DFT results

Compound  Symmetry  Functional  Bulk modulus B_0 [GPa]  measured
Hf3Ni3As4  #220  r2SCAN  156  -
VFeIrGa  #216  r2SCAN  214  -
LaY5Au4  #123  r2SCAN  63  -
Ca2RuRhSi2  #115  r2SCAN  79  -
LaPd3P2  #12  r2SCAN  137  -
ZnB2SiO6  #148  CHGNet 0.3.0 (machine-learned potential)  192  -
Ca2Sb2O7  Imma  r2SCAN  156  bulk modulus 154.6 GPa (295 K, high-pressure X-ray diffraction to 9.23 GPa)
La4Ni2InGe4  #12  r2SCAN  78  -